First-principles data

At the DFT-r2SCAN level, TiNbMo₄ (Cmmm) shows an average volume per atom of 16.0 A^3/atom. According to DFT-r2SCAN, PdCu₃ (P6₃/mmc) has an average volume per atom of 12.4 A^3/atom. Experiment gives PdCu3 (P4/mmm) a volume of 12.50 Å³/atom (diffraction). According to DFT-HSE06, KCaVO4 (P-1) (no spin) has an average volume per atom of 16.9 A^3/atom. According to rVV10, NH₄Cl (P4̄3m) has an average volume per atom of 9.3 A^3/atom. At the r2SCAN+rVV10 level, Ba₅Sb₂Te (Pnma) shows an average volume per atom of 42.5 A^3/atom. At the DFT-r2SCAN level, 2H-AlN (-0.5% uniaxial strain along [0001]) shows an average volume per atom of 10.4 A^3/atom. In the lab, unstrained AlN (P63mc) shows a volume of 10.43 Å³/atom (diffraction). According to DFT-r2SCAN, Ta₅Si₃B (P6₃/mcm) has an average volume per atom of 14.5 A^3/atom. According to DFT-r2SCAN, brannerite-type ZnV₂O₆ has an average volume per atom of 11.1 A^3/atom. Measurements on ZnV2O6 (C2) find a volume of 11.07 Å³/atom (diffraction). At the revPBE+D3 level, danburite (CaSi₂B₂O₈) shows an average volume per atom of 10.6 A^3/atom. When it is measured, the volume is 10.46 Å³/atom (diffraction). At the r2SCAN+rVV10 level, CsTmS2 (R-3m) shows an average volume per atom of 27.6 A^3/atom. At the r2SCAN+rVV10 level, CsCu₂Br₃ (Cmcm) shows an average volume per atom of 27.9 A^3/atom. Experimentally, it has a volume of 29.52 Å³/atom (diffraction). According to r2SCAN+U, FeMoO₄ (P2₁/c) has an average volume per atom of 13.5 A^3/atom. At the DFT-r2SCAN level, β-ZnP₂ (P2₁/c) shows an average volume per atom of 19.6 A^3/atom. In experiments on ZnP2 (P41212), the volume is 19.99 Å³/atom (diffraction). According to r2SCANh, omeiite (OsAs₂) has an average volume per atom of 16.9 A^3/atom. As measured, it has a volume of 16.66 Å³/atom (298 K, diffraction). At the r2SCAN+rVV10 level, RbPtO₆Cl (P312) (-1% uniaxial strain along [0001]) shows an average volume per atom of 14.3 A^3/atom. According to DFT-r2SCAN, CaSnO₃ (Pnma) has an average volume per atom of 12.4 A^3/atom. As measured, it has a volume of 12.42 Å³/atom (diffraction).